We ran r2SCAN meta-GGA on Ta3MnFe2 in P4/mmm and found that its crystal density is 13.76 g/cc, its energy relative to competing phases is 33 meV per atom, its atomisation energy per atom is 6.14 eV per atom and its DOS(EF) is 0.47 per eV per atom. We ran PET-MAD-S 1.6+D3(BJ) (machine-learned potential) on tetragonal B2NP in P-4m2 and found that its atomic volume is 8.5 Å^3/atom. When orthorhombic CaRhGe2 in Cmcm is calculated with PBEsol with the coupling to phonons, the electronic heat capacity coefficient γel is 7.78 mJ/(mol K²). Experiment gives UO2(SO4) (P21/c) a formation enthalpy of -1845.6 kJ/mol, or -2.391 eV/atom (β, 298.15 K, solution calorimetry). We ran HSE06+D3 on monoclinic uranyl sulfate (UO2(SO4)) in P21/c and found that its ΔHf is -2.35 eV per atom. When orthorhombic AlB2N3 in Cmc21 is calculated with DFT (PBEsol), the HV (empirical estimate) is 32.89 GPa, the polycrystalline longitudinal sound velocity is 13.09 km s⁻¹, the speed of sound (shear waves, polycrystal) is 7.897 km s⁻¹ and the Debye temperature from elastic constants is 1347 K. We ran PBE+D3(BJ) on Sn4S5Se3 in P3m1 (-1% biaxial strain in the (0001) plane) (remark: doubtful: the gap is so narrow that the bands may be inverted) and found that its directionally averaged hole effective mass (harmonic mean) is 0.558 m_0. We ran DFT (PBEsol) on rhombohedral HgZnSSe in R3m and found that its atomic volume is 23.7 Å^3/atom. We ran r2SCAN meta-GGA on CaCdC2O6 in R-3 (on the lattice of CaMgC2O6) and found that its directionally averaged hole effective mass (harmonic mean) is 1.716 m_0. We ran r2SCAN meta-GGA on tetragonal Mg3ZnO4 in I4/mmm and found that its maximum eigenvalue of the hole effective-mass tensor is 50 m_0, its hole DOS mass is 3.21 m_0, its energy separation between the highest and second-highest valence bands at the VBM k-point is 0.78 eV and its minimum energy spacing between the highest and second-highest valence bands near the band edge is 0.70 eV. We ran DFT (PBE) on orthorhombic LaSbTe in Pnma and found that its crystal density is 6.77 g/cc, its energy relative to competing phases is -88 meV per atom, its atomisation energy per atom is 4.39 eV per atom and its DOS(EF) is 0.12 per eV per atom. When VCoB3 in Cmcm is calculated with DFT (PBE), the modulus of elasticity in shear is 207 GPa and the E-modulus is 502 GPa. When unstrained HfO2 (tetragonal, P42/nmc) is measured, the density is 10 g/cm³. When orthorhombic hafnium oxide (HfO2) in Pca21 (biaxial ε∥ = +2.4%, (010) plane) is calculated with DFT (PBEsol), the unit-cell parameter a is 5.330 angstrom, the unit cell dimension b is 4.917 angstrom, the lattice constant c is 5.142 angstrom, the crystal density is 10.38 g/cc, the average distance from each atom to its closest neighbor is 2.054 angstrom and the minimum first-shell distance around O is 2.023 angstrom. We ran DFT (PBE) on hexagonal TiNbCu2 in P-6m2 and found that its ΔHf is 0.17 eV per atom. We ran r2SCAN meta-GGA on cubic KNa3Cl4 in Pm-3m and found that its electronic part of the relative permittivity (εel) is 2.36, its frequency of the lowest-lying optical mode is 66 1/cm, its frequency of the highest optical mode at the Γ point (LO–TO splitting included) is 267 1/cm and its frequency ω for in-phase motion of sodium and its periodic copies is 121 1/cm. As measured, VO (Fm-3m) has a volume of 8.57 Å³/atom (diffraction). We ran r²SCAN+U+rVV10 on hexagonal vanadium monoxide (VO) in P-6m2 and found that its atomic volume is 10.0 Å^3/atom. When BeSe (F-43m) is measured, the smallest direct gap is 5.5 eV (zincblende, direct gap at zone centre). We ran HSE06@PBE on B3 beryllium selenide and found that its theoretical lowest direct bandgap is 5.444 eV.